Computed values

r2SCAN gives Rh4TiHf2As4 in Pm an energy above hull of 87 meV/atom, a cohesive energy of 5.48 eV/atom, a states at Fermi level of 0.70 per eV per atom, an unenhanced Sommerfeld coefficient of 18.1 mJ/(mol K²), a density of 10.03 g/cm³ and a formation energy with spin-orbit coupling of -0.873 eV/atom.

r2SCAN gives LaNi2Au in Pmma an energy above hull of 0.0 meV/atom, a cohesive energy of 4.67 eV/atom, a states at Fermi level of 0.48 per eV per atom, an unenhanced Sommerfeld coefficient of 4.56 mJ/(mol K²), a density of 10.55 g/cm³ and a formation energy with spin-orbit coupling of -0.513 eV/atom.

r2SCAN gives Pt2Rh5Mn in I4/mmm an energy above hull of 91 meV/atom, a cohesive energy of 5.36 eV/atom, a states at Fermi level of 1.21 per eV per atom, an unenhanced Sommerfeld coefficient of 22.80 mJ/(mol K²), a density of 14.14 g/cm³ and a formation energy with spin-orbit coupling of -0.136 eV/atom.

r2SCAN predicts that Rh2VSi in I4/mmm has an energy above hull of 32 meV/atom, a cohesive energy of 5.74 eV/atom, a states at Fermi level of 0.61 per eV per atom, an unenhanced Sommerfeld coefficient of 5.80 mJ/(mol K²) and a density of 9.02 g/cm³.

PBEsol+DMFT predicts that NiZr2SbP in P63/mmc has an electronic heat capacity coefficient γ of 7.335 mJ/(mol K²).

r2SCAN gives Al3Ir2NiHf3 in P-62m an energy above hull of 0.0 meV/atom, a cohesive energy of 6.32 eV/atom, a states at Fermi level of 0.31 per eV per atom, an unenhanced Sommerfeld coefficient of 6.48 mJ/(mol K²), a density of 11.9 g/cm³ and a formation energy with spin-orbit coupling of -0.910 eV/atom.

r2SCAN gives D023 hafnium trialuminide (HfAl3) an energy above hull of 0.0 meV/atom, a cohesive energy of 4.72 eV/atom, a states at Fermi level of 0.27 per eV per atom, an unenhanced Sommerfeld coefficient of 2.52 mJ/(mol K²), a density of 6.39 g/cm³ and a formation energy with spin-orbit coupling of -0.439 eV/atom. Measurements on HfAl3 (I4/mmm) find a density of 6.31 g/cm³ (X-ray) and a formation enthalpy of -0.384 eV per atom (at 300 K, by direct drop calorimetry).

r²SCAN+rVV10 gives LaCaN in P3m1 an energy above hull of 106 meV/atom, a cohesive energy of 4.70 eV/atom, a states at Fermi level of 0.65 per eV per atom, an unenhanced Sommerfeld coefficient of 4.62 mJ/(mol K²) and a density of 4.42 g/cm³.

r2SCAN gives Au6AgY2 in C2/m an energy above hull of 99 meV/atom, a cohesive energy of 4.09 eV/atom, a states at Fermi level of 0.44 per eV per atom, an unenhanced Sommerfeld coefficient of 9.36 mJ/(mol K²), a density of 13.5 g/cm³ and a formation energy with spin-orbit coupling of -0.573 eV/atom.

r2SCAN gives CuPd2Ba4 in Cm an energy above hull of 59 meV/atom, a cohesive energy of 3.22 eV/atom, a states at Fermi level of 0.52 per eV per atom, an unenhanced Sommerfeld coefficient of 8.61 mJ/(mol K²) and a density of 5.42 g/cm³.

PBEsol+DMFT gives NiCo6Ge in P-6m2 (+0.75% biaxial strain in the (0001) plane) an electronic heat capacity coefficient γ of 91.44 mJ/(mol K²).

r2SCAN predicts that KNO3 phase IV in Pnma has an isochoric heat capacity (50 K) of 35.5 J/(mol K), an isochoric heat capacity (100 K) of 60.0 J/(mol K), an isochoric heat capacity (200 K) of 74.0 J/(mol K), an isochoric heat capacity (298 K) of 84.0 J/(mol K), an isochoric heat capacity (600 K) of 105.0 J/(mol K) and an isochoric heat capacity (1000 K) of 116.0 J/(mol K). Experimentally, KNO3 (Pnma) has a heat capacity of 22.8 cal/(mol K) (293 K).

r2SCAN predicts that GaAu2PdSc4 in R-3m has an energy above hull of 10 meV/atom, a cohesive energy of 4.55 eV/atom, a states at Fermi level of 0.61 per eV per atom, an unenhanced Sommerfeld coefficient of 11.44 mJ/(mol K²), a density of 8.24 g/cm³ and a formation energy with spin-orbit coupling of -0.837 eV/atom.

PBEsol, harmonic gives Zn2Ni4Y3 in Amm2 (element: Zn) a ratio of the lowest phonon gap's upper edge to its lower (1 if there is no gap) by PBEsol of 1.13, a zero-point energy by PBEsol of 25.8 meV per atom, a vibrational entropy at 298 K by PBEsol of 333.0 J/(mol K), a mean frequency of Zn's vibrations by PBEsol of 142 cm⁻¹, a mean force constant of Zn by PBEsol of 84 N/m and a root-mean-square displacement of Zn along one axis at 0 K by PBEsol of 0.0453 Å.

r²SCAN+rVV10 predicts that titanium(IV) fluoride (TiF4) in Pnma has a vibrational entropy (50 K) of 12.5 J/(mol K), a vibrational entropy (100 K) of 38.0 J/(mol K), a vibrational entropy (200 K) of 85.5 J/(mol K), a vibrational entropy (298 K) of 122.0 J/(mol K), a vibrational entropy (600 K) of 199.0 J/(mol K) and a vibrational entropy (1000 K) of 260.0 J/(mol K). In the lab, it shows a standard entropy of 134 J/(mol K) (298.15 K).

PBEsol+DMFT predicts that TaRuCoGa in F-43m (+2% biaxial strain in the (111) plane, other dimensions held) has an electronic heat capacity coefficient γ of 19.724 mJ/(mol K²).

r2SCAN predicts that Ag3Sn with Sb on 1 of 6 Sn sites has a volume change on forming from the elements of -5.49 %, a heat of formation of -0.00421 eV/atom and an energy above competing phases of 0.0080 eV/atom.

r2SCAN gives Ta3Ge2 in P4/mbm an energy above hull of 77 meV/atom, a cohesive energy of 6.65 eV/atom, a states at Fermi level of 0.53 per eV per atom, an unenhanced Sommerfeld coefficient of 6.25 mJ/(mol K²), a density of 13.87 g/cm³ and a formation energy with spin-orbit coupling of -0.332 eV/atom.

r²SCAN+U+rVV10 gives Mn3AgCl8 in C2/m an energy above hull of 17 meV/atom, a states at Fermi level of 0.25 per eV per atom, an unenhanced Sommerfeld coefficient of 7.0 mJ/(mol K²) and a density of 3.37 g/cm³.

r2SCAN gives PdSe in R3m an energy above hull of 60 meV/atom, a cohesive energy of 3.64 eV/atom, a states at Fermi level of 0.43 per eV per atom, an unenhanced Sommerfeld coefficient of 2.04 mJ/(mol K²) and a density of 8.01 g/cm³. As measured, PdSe (P42/m) has a density of 7.8 g/cm³.

PBEsol+DMFT predicts that CuNi in P-6m2 (3 + 3 superlattice) has an electronic heat capacity coefficient γ of 20.14 mJ/(mol K²).

r2SCAN gives AlZnV6 in Amm2 an energy above hull of 28 meV/atom, a cohesive energy of 4.27 eV/atom, a states at Fermi level of 0.74 per eV per atom, an unenhanced Sommerfeld coefficient of 13.92 mJ/(mol K²) and a density of 5.91 g/cm³.

r²SCAN+rVV10 predicts that Sc5Sb4Te in I4/m has an isochoric heat capacity (50 K) of 80 J/(mol K), an isochoric heat capacity (100 K) of 169 J/(mol K), an isochoric heat capacity (200 K) of 224 J/(mol K), an isochoric heat capacity (298 K) of 237 J/(mol K), an isochoric heat capacity (600 K) of 246 J/(mol K) and an isochoric heat capacity (1000 K) of 248 J/(mol K).

r2SCAN gives trinickel phosphide (Ni3P) in Cmcm an isochoric heat capacity (50 K) of 14.8 J/(mol K), an isochoric heat capacity (100 K) of 46.0 J/(mol K), an isochoric heat capacity (200 K) of 77.6 J/(mol K), an isochoric heat capacity (298 K) of 88.4 J/(mol K), an isochoric heat capacity (600 K) of 96.8 J/(mol K) and an isochoric heat capacity (1000 K) of 98.8 J/(mol K). Measurements on Ni3P (I-4) find a heat capacity of 87.79 J/(mol K) (298 K).